Task: estimate the DFT-PBEsol result for bismuth incorporated on the antimony sublattice in hexagonal La1 Pt1 Sb1 [P6₃/mmc] (1 in every 8 substituted) (remark: doubtful: the cell's symmetry or starting geometry may have kept it from a lower structure).
Answer: a-axis lattice constant 4.571 Å, length of lattice vector c 8.201 Å, ⟨d⟩ from the doped site to its 3 NNs 2.721 Å and relative change in volume per atom 0.574 %

Task: estimate the DFT-PBEsol result for orthorhombic Cu7 Ni5 [Cmmm].
Answer: a-axis lattice constant 4.979 Å, lattice parameter b 14.91 Å, length of lattice vector c 3.510 Å, calculated density 9.408 g/cm³ and ⟨dNN⟩ 2.465 Å

Q: What does DFT-r2SCAN give for cubic Ga2 O1 Ti6 [Fm3̄m]?
A: The a-axis lattice constant is 8.091 Å, the calculated density is 5.551 g/cm³ and the ⟨dNN⟩ is 2.270 Å.

Task: estimate the HSE06+D3 result for Cl [Cmce] (at 3 GPa).
Answer: a-axis lattice constant 5.962 Å, lattice parameter b 4.009 Å, length of lattice vector c 7.947 Å, calculated density 2.479 g/cm³, ⟨dNN⟩ 1.970 Å and d_min(Cl–first shell) 1.970 Å
As measured, Cl (Cmce) has a = 6.293, b = 4.536, c = 8.162 Å (160 K, diffraction, on the paper's own axes). As measured, Cl2 (orthorhombic, Cmce) at ambient pressure has a density of 2030 kg/m³, or 2.03 g/cm³.

Q: What does DFT-r2SCAN give for tetragonal Cd1 Pb3 S1 Se3 [P4mm] (biaxial ε∥ = -0.5%, (001) plane)?
A: The a-axis lattice constant is 4.247 Å, the length of lattice vector c is 12.04 Å, the calculated density is 7.671 g/cm³, the ⟨dNN⟩ is 2.885 Å, the d_min(Cd–first shell) is 2.724 Å and the longest Cd–neighbour distance in the first coordination sphere is 3.004 Å.

Q: What does vdW-DF3-opt2 give for σ-Ta₂Al?
A: The a-axis lattice constant is 9.881 Å and the length of lattice vector c is 5.184 Å.
Measurements on it find a = 9.828, c = 5.232 Å (Nb2Al type).

Q: What does rVV10 give for orthorhombic Br3 Mo1 [Pmmn]?
A: The a-axis lattice constant is 6.137 Å, the lattice parameter b is 11.397 Å and the length of lattice vector c is 6.585 Å.
Measurements on Br3 Mo1 (Pmmn) find a = 6.077, b = 11.442, c = 6.605 Å (298 K, diffraction, on the paper's own axes).

Q: What does DFT-r2SCAN give for hexagonal Ga2 Ni1 Zr6 [P6̄2m]?
A: The a-axis lattice constant is 7.811 Å, the length of lattice vector c is 3.395 Å, the calculated density is 6.902 g/cm³ and the ⟨dNN⟩ is 2.778 Å.

Task: estimate the DFT-r2SCAN result for orthorhombic CsPbBr₃.
Answer: a-axis lattice constant 8.454 Å, lattice parameter b 11.804 Å and length of lattice vector c 8.128 Å
In experiments on it, a = 8.255, b = 11.759, c = 8.207 Å (diffraction, on the paper's own axes).

Q: What does DFT-r2SCAN give for hexagonal Bi1 Ga5 Sr5 [P6̄m2]?
A: The a-axis lattice constant is 5.791 Å and the length of lattice vector c is 10.56 Å.

Q: What does LAK give for zinc-blende GaN?
A: The a-axis lattice constant is 4.548 Å.
When it is measured, a = 4.52 Å (3C, 298 K).

Q: What does r²SCAN+D3 give for yellow InCl?
A: The a-axis lattice constant is 12.196 Å.
In the lab, it shows a = 12.373 Å (β (yellow, cubic)).

Q: What does r²SCAN+rVV10 give for triclinic C₁₀H₂₂MnN₄O₁₆P₄ [P1̄] (at a pressure of 2.5 GPa)?
A: The a-axis lattice constant is 6.995 Å, the lattice parameter b is 8.544 Å, the length of lattice vector c is 8.921 Å, the calculated density is 2.188 g/cm³, the ⟨dNN⟩ is 1.177 Å and the d_min(P–first shell) is 1.497 Å.
Measurements on C10H22MnN4O16P4 (P-1) find a = 7.441, b = 8.566, c = 9.68 Å (single crystal, 153 K, single-crystal X-ray diffraction, on the paper's own axes).

Task: estimate the optB88-vdW result for Ba3InS4Cl [I4/mcm].
Answer: a-axis lattice constant 8.360 Å and length of lattice vector c 14.495 Å
As measured, Ba3InS4Cl (I4/mcm) has a = 8.361, c = 14.381 Å (296 K, diffraction).

Q: What does DFT-r2SCAN give for tetragonal Au1 Cu3 [I4/mmm]?
A: The a-axis lattice constant is 3.742 Å, the length of lattice vector c is 7.469 Å, the calculated density is 12.31 g/cm³, the ⟨dNN⟩ is 2.643 Å, the d_min(Cu–first shell) is 2.643 Å and the longest Cu–neighbour distance in the first coordination sphere is 2.646 Å.

Task: estimate the DFT-PBEsol result for orthorhombic Au2 Fe1 In1 [Pmmm] (uniaxial strain ε = +3% along [100]).
Answer: a-axis lattice constant 4.112 Å, lattice parameter b 3.969 Å, length of lattice vector c 4.089 Å, calculated density 14.05 g/cm³, ⟨dNN⟩ 2.849 Å and d_min(Au–first shell) 2.849 Å